DFT results

When tetragonal Sc2RuIr in P4/mmm, #123 is calculated with PBEsol, the lowest zone-center optical phonon frequency (negative if imaginary) is 132.2 1/cm, the direction-averaged CLTE at 300 K is 8.233 ×10⁻⁶ K⁻¹, the basal-plane linear expansion coefficient α⊥ at 300 K is 8.178 ×10⁻⁶ K⁻¹, the CTE ∥ c at 300 K is 8.342 ×10⁻⁶ K⁻¹, the average Grüneisen parameter at 300 K is 1.733 and the Cp at 300 K is 95.24 J/(mol K).

When orthorhombic YSbO4 in Cmmm, #65 is calculated with r2SCAN, the lowest zone-center optical phonon frequency (negative if imaginary) is 100.3 1/cm, the direction-averaged CLTE at 300 K is 2.945 ×10⁻⁶ K⁻¹, the average Grüneisen parameter at 300 K is 0.631, the Cp at 300 K is 114.00 J/(mol K) and the S_298.15 is 113.46 J/(mol K).

We ran r2SCAN on cubic IrCd2 in Fm-3m, #225 and found that its lowest zone-center optical phonon frequency (negative if imaginary) is 133.7 1/cm, its direction-averaged CLTE at 300 K is 10.35 ×10⁻⁶ K⁻¹, its average Grüneisen parameter at 300 K is 1.687, its Cp at 300 K is 74.88 J/(mol K) and its S_298.15 is 130.68 J/(mol K).

When Al4PAs3 in P-4m2 is calculated with r2SCAN, the lowest zone-center optical phonon frequency (negative if imaginary) is 90.27 1/cm, the direction-averaged CLTE at 300 K is 4.159 ×10⁻⁶ K⁻¹, the average Grüneisen parameter at 300 K is 0.619, the Cp at 300 K is 173.12 J/(mol K) and the S_298.15 is 198.80 J/(mol K).

We ran PET-OMAD-S (machine-learned potential) on cotunnite-type PbBr2 in Pnma, #62 and found that its lowest zone-center optical phonon frequency (negative if imaginary) is 14.22 1/cm, its direction-averaged CLTE at 300 K is 31.79 ×10⁻⁶ K⁻¹, its average Grüneisen parameter at 300 K is 1.341, its Cp at 300 K is 76.68 J/(mol K) and its S_298.15 is 159.78 J/(mol K). Experiment gives it a heat capacity of 80.12 J/(mol K) (298 K) and a standard entropy of 161.5 J/(mol K) (298.15 K, evaluated compilation).

We ran PBEsol on orthorhombic K2AuBi in Cmcm, #63 and found that its lowest zone-center optical phonon frequency (negative if imaginary) is 18.97 1/cm, its direction-averaged CLTE at 300 K is 34.86 ×10⁻⁶ K⁻¹, its average Grüneisen parameter at 300 K is 1.356, its Cp at 300 K is 102.48 J/(mol K) and its S_298.15 is 212.84 J/(mol K).

When orthorhombic CaCl2 in Pnnm is calculated with r2SCAN, the lowest zone-center optical phonon frequency (negative if imaginary) is 47.41 1/cm, the direction-averaged CLTE at 300 K is 19.10 ×10⁻⁶ K⁻¹, the average Grüneisen parameter at 300 K is 0.999, the Cp at 300 K is 71.91 J/(mol K) and the S_298.15 is 108.45 J/(mol K). In the lab, it shows a linear thermal expansion coefficient of 22.3 10⁻⁶/K (300 to 463 K), a heat capacity of 76.26 J/(mol K) and a standard entropy of 104.6 J/(mol K) (hydrophilite, 298.15 K).

We ran PET-OMAD-S (machine-learned potential) on Pt2Si in Fm-3m and found that its lowest zone-center optical phonon frequency (negative if imaginary) is 161.9 1/cm, its direction-averaged CLTE at 300 K is 8.058 ×10⁻⁶ K⁻¹, its average Grüneisen parameter at 300 K is 2.152, its Cp at 300 K is 69.63 J/(mol K) and its S_298.15 is 98.91 J/(mol K).

When tetragonal SiO2 in I41/amd, #141 is calculated with PET-OMAD-S (machine-learned potential), the lowest zone-center optical phonon frequency (negative if imaginary) is 336.0 1/cm, the direction-averaged CLTE at 300 K is 3.569 ×10⁻⁶ K⁻¹, the average Grüneisen parameter at 300 K is 0.875, the Cp at 300 K is 43.62 J/(mol K) and the S_298.15 is 29.142 J/(mol K). Experimentally, SiO2 (amorphous) has a linear thermal expansion coefficient of 0.5 10⁻⁶/K (298 K). Experimentally, SiO2 (quartz, P3121) has a heat capacity of 45 J/(mol K) (298 K). Experimentally, SiO2 (α) has a standard entropy of 41.8 J/(mol K) (298.15 K). Experimentally, SiO2 (α-quartz, P3121) has a Grüneisen parameter of 0.67 (293 K).

We ran PBEsol on rhombohedral RbLaSe2 in R-3m, #166 and found that its lowest zone-center optical phonon frequency (negative if imaginary) is 66.36 1/cm, its direction-averaged CLTE at 300 K is 16.07 ×10⁻⁶ K⁻¹, its average Grüneisen parameter at 300 K is 1.355, its Cp at 300 K is 99.40 J/(mol K) and its S_298.15 is 177.12 J/(mol K).

When tetragonal ordered InP0.5As0.25Sb0.25 in P-42m, #111 is calculated with PET-OMAD-S (machine-learned potential), the lowest zone-center optical phonon frequency (negative if imaginary) is 48.02 1/cm, the direction-averaged CLTE at 300 K is 5.455 ×10⁻⁶ K⁻¹, the average Grüneisen parameter at 300 K is 0.644, the Cp at 300 K is 46.96 J/(mol K) and the S_298.15 is 74.94 J/(mol K).

We ran PET-OMAD-S (machine-learned potential) on cotunnite (PbCl2) (under an applied pressure of 4 GPa) and found that its lowest zone-center optical phonon frequency (negative if imaginary) is 27.72 1/cm, its direction-averaged CLTE at 300 K is 17.58 ×10⁻⁶ K⁻¹, its average Grüneisen parameter at 300 K is 1.641, its Cp at 300 K is 73.86 J/(mol K) and its S_298.15 is 124.80 J/(mol K). As measured, PbCl2 (Pnma) at ambient pressure has a linear thermal expansion coefficient of 31 10⁻⁶/K (293 to 393 K), a heat capacity of 77.1 J/(mol K) (298 K) and a standard entropy of 32.6 cal/(mol K) (single crystal, 298 K).

When tetragonal Ir3Si in I4/mcm, #140 is calculated with r2SCAN, the lowest zone-center optical phonon frequency (negative if imaginary) is 47.80 1/cm, the direction-averaged CLTE at 300 K is 7.041 ×10⁻⁶ K⁻¹, the average Grüneisen parameter at 300 K is 2.442, the Cp at 300 K is 95.00 J/(mol K) and the S_298.15 is 127.80 J/(mol K).

When cubic Al4As3Bi in P-43m, #215 is calculated with PET-OMAD-S (machine-learned potential), the lowest zone-center optical phonon frequency (negative if imaginary) is 56.19 1/cm, the direction-averaged CLTE at 300 K is 2.054 ×10⁻⁶ K⁻¹, the average Grüneisen parameter at 300 K is 0.242, the Cp at 300 K is 180.32 J/(mol K) and the S_298.15 is 251.04 J/(mol K).

When BeGeN2 in I-42d is calculated with PET-OMAD-S (machine-learned potential), the lowest zone-center optical phonon frequency (negative if imaginary) is 253.1 1/cm, the direction-averaged CLTE at 300 K is 3.534 ×10⁻⁶ K⁻¹, the average Grüneisen parameter at 300 K is 0.771, the Cp at 300 K is 59.76 J/(mol K) and the S_298.15 is 43.28 J/(mol K).

When hexagonal NbS in P-6m2, #187 is calculated with PBEsol, the lowest zone-center optical phonon frequency (negative if imaginary) is 364.8 1/cm, the direction-averaged CLTE at 300 K is 7.351 ×10⁻⁶ K⁻¹, the basal-plane linear expansion coefficient α⊥ at 300 K is 5.316 ×10⁻⁶ K⁻¹, the CTE ∥ c at 300 K is 11.42 ×10⁻⁶ K⁻¹, the average Grüneisen parameter at 300 K is 1.781 and the Cp at 300 K is 44.96 J/(mol K).